NiZn3 [#194] / r2SCAN / volume 12.6 Å³/atom
12R-Rb2LiFeF6 [R-3m] / r²SCAN+U / volume 14.2 Å³/atom [measured: volume 14.37 Å³/atom (diffraction)]
WFe4Ni [#216] / r2SCAN / volume 11.9 Å³/atom
WSe2 [#186] / r²SCAN+rVV10 / volume 20.9 Å³/atom [measured: WSe2 (P63/mmc): volume 20.15 Å³/atom (diffraction)]
Cd2BaP2 [I4/mmm] / r2SCAN / volume 25.0 Å³/atom
BaFeIrO6 [#149] / r²SCAN+U / volume 14.9 Å³/atom
NdTaO4 [#13] / HSE06 / volume 13.2 Å³/atom [measured: NdTaO4 (C2/c): volume 13.06 Å³/atom (diffraction)]
YNiAl2 [#63] / HSE06+D3 / volume 16.8 Å³/atom
InB3N4 [#8], +1% biaxial strain in the (001) plane / SevenNet-l3i5 (machine-learned potential) / volume 9.2 Å³/atom
PdPt5Ag2 [#71], +1.6% uniaxial strain along [001] / HISS / volume 15.5 Å³/atom
WO3 [#221] / PBEsol+SOC / volume 13.7 Å³/atom [measured: WO3 (P21/c): volume 13.22 Å³/atom (diffraction)]
Heusler TiCu2Al / PBEsol / volume 13.2 Å³/atom [measured: volume 13.66 Å³/atom (diffraction)]
CoPt3Al12 [#123], -1.5% biaxial strain in the (001) plane / MS1 / volume 14.2 Å³/atom
SrCaYAgSe4 [#10] / PBEsol / volume 25.3 Å³/atom
TaN [#186] / PET-OMat-S (machine-learned potential) / volume 13.2 Å³/atom [measured: TaN (P6/mmm): volume 11.31 Å³/atom (diffraction)]
Sc4CoAu2Ga [#166] / PBEsol / volume 17.8 Å³/atom
Sc6Se5 [#12] / r2SCAN / volume 21.3 Å³/atom
chalcopyrite AgGaS2 [#122], +3% uniaxial strain along [100] / HSE06 / volume 21.8 Å³/atom [measured: unstrained AgGaS2 (I-42d): volume 21.15 Å³/atom (diffraction)]
NaCl-type SrO / MACE-MPA-0 (machine-learned potential) / volume 17.6 Å³/atom [measured: volume 14.99 Å³/atom (diffraction)]
LiMgAg2Au3 [#5] / HSE12s / volume 18.8 Å³/atom
B5H9 [#107] / r²SCAN+rVV10 / volume 9.1 Å³/atom [measured: volume 9.85 Å³/atom (diffraction)]
ThCr2Si2-type BaNi2As2 / r2SCAN / volume 20.1 Å³/atom
Ba7LaMnNb15O48 [#1] / r2SCAN / volume 13.9 Å³/atom
KHg2NbMo2Te3Se3 [#8] / r²SCAN+rVV10 / volume 25.1 Å³/atom